Simulation summary

[HSE] Cs₂KV₂F₇ in I4/mmm: calculated least direct gap = 3.63 eV
[SOGGA] Pb₂AlNbO₆ in Fm3̄m: lowest optical phonon at the zone centre (negative if imaginary) = 32.12 cm⁻¹, mean electronic relative permittivity = 6.945, long-wavelength refractive index (mean over directions) = 2.635, birefringence (extraordinary less ordinary index) = 0.000
[r²SCAN] Zr₂Ni₂In in P4/mbm: field gradient Vzz (Zr) = 5.97 ×10²¹ V/m², field gradient's asymmetry (Zr) = 0.59, quadrupole coupling size (Zr) = 25.4 MHz, highest NQR line (Zr) = 7.19 MHz, field gradient Vzz (Ni) = 4.99 ×10²¹ V/m², field gradient's asymmetry (Ni) = 0.65
[r2SCAN+rVV10] tetragonal AlInAs₂(100) [zincblende (110)]/hexagonal BN(0001) junction: work of separation = 0.25 J/m², shortest distance across = 3.47 Å, interface dipole = 0.19 eV
[r2SCAN+U+rVV10] CsRbCuBr4 in P21: net moment = 0.00 μB per atom
[r²SCAN] Al3BP3As in Pmm2 (remark: doubtful): mean electron mass = 0.32 electron masses
[G₀W₀@HSE06] CsCl-type CsI, on the r2SCAN+rVV10 structure: calculated band gap = 6.41 eV [expt.: band gap 6.2 eV]
[r2SCAN+U+rVV10 shifted to the HSE06 gap] KCu₂MnCl₈ in P1̄: calculated onset above band gap = 0.11 eV, onset of direct absorption at 10 per μm = 2.49 eV, direct absorption at 589 nm = 3.5 per μm, efficiency of an ideal solar cell 0.5 μm thick by direct absorption = 25.9 %
[r2SCAN+D3(BJ)] CeNF in R3̄m: volume = 14.3 Å³ per atom
[r2SCAN+U] Cr₃Sb(PO₄)₆ in P1: elastic constant (C44) = 54.7 GPa, elastic constant (C55) = 40.1 GPa, elastic constant (C66) = 59.3 GPa, elastic constant (C14) = -6.0 GPa, elastic constant (C15) = -2.1 GPa, elastic constant (C16) = 2.5 GPa
[r²SCAN] Y8CP3Se4 in R-3m: reflectance (450 nm) = 27 %, reflectance (550 nm) = 26 %, reflectance (633 nm) = 19 %, reflectance (650 nm) = 17 %
[r²SCAN] SrNb2As2 in I4/mmm: interband ε2 (0.5 eV) = 11, interband ε2 (0.75 eV) = 7.9, interband ε2 (1 eV) = 10, interband ε2 (1.25 eV) = 11, interband ε2 (1.5 eV) = 13, interband ε2 (2 eV) = 14